{"compound": "perovskite gadolinium manganite", "method": "B3LYP", "volume per atom [Å^3/atom]": 12.0, "measured": "volume 11.59 Å³/atom (diffraction)"}
{"compound": "barium thorium bromide BaThBr6", "space_group": "Pmma", "system": "Se on the Br site (Se_Br), Wyckoff 4i, x = 0.07, y = 0, z = 0.86, growth conditions giving the defect its lowest formation energy", "method": "r2SCAN+rVV10 with HSE06 band edges", "formation energy for E_F in the middle of the band gap [eV]": 0.65}
{"compound": "Ti5H6", "space_group": "Immm", "method": "r2SCAN", "formation enthalpy [eV per atom]": -0.44}
{"compound": "thulium oxide iodide (TmOI)", "space_group": "P4/nmm", "method": "r2SCAN and r2SCAN+rVV10", "static dielectric constant ε_0": 12.2}